Calculated properties

| Compound | Space group | Functional | Remark | Result | expt. |
|---|---|---|---|---|---|
| Si–B–O–N glass (26.1 at.% Si, 13.4 at.% B, 36.9 at.% O and 23.6 at.% N) | - | r²SCAN+rVV10 | a learned potential made the glass; the cells have voids | harmonic phonon specific heat at 100 K 0.231 kJ/(kg K); harmonic phonon specific heat at 150 K 0.386 kJ/(kg K); harmonic phonon specific heat at 200 K 0.526 kJ/(kg K); harmonic phonon specific heat at 250 K 0.649 kJ/(kg K); harmonic phonon specific heat at 300 K 0.755 kJ/(kg K); harmonic phonon specific heat at 400 K 0.921 kJ/(kg K) | - |
| La4Bi2AsN2 | C2/m | r²SCAN+rVV10 | - | principal EFG component Vzz at the Bi site 74.0 ×10²¹ V/m²; (Vxx − Vyy)/Vzz at the Bi site 0.84; Bi quadrupolar coupling magnitude 755 MHz; frequency of the uppermost Bi NQR line 118 MHz; principal EFG component Vzz at the As site 3.95 ×10²¹ V/m²; (Vxx − Vyy)/Vzz at the As site 0.78 | - |
| Zn₂HfGeO₆ | P1̄, No. 2 | r2SCAN meta-GGA | - | atomic volume 12 Å³/atom | - |
| PbHfN₂O₈ | P3̄, No. 147 | DFT (PBEsol) | doubtful | conduction-band effective mass 4.27 m_0 | - |
| RbBi(SCN)₄ | P2₁2₁2, No. 18 | r2SCAN meta-GGA | - | atomic volume 21 Å³/atom | volume = 20.02 Å³/atom (diffraction) |
| CsSr4N8 | Fmmm | r²SCAN+rVV10 | - | site magnetic moment (max.) 0.25 μB; spontaneous magnetization 0.00 T; abs(P(EF)) 0.00 % | - |
| Pd₃Ag₂Au | P2₁/m, No. 11 | r2SCAN meta-GGA | - | imaginary part of the dielectric constant due to interband transitions at 3 eV 10; imaginary part of the dielectric constant due to interband transitions at 5 eV 4.8 | - |
| NbCr₅RuPd | Pmm2, No. 25 | PET-OMat-S (machine-learned potential) | - | atomic volume 13 Å³/atom | - |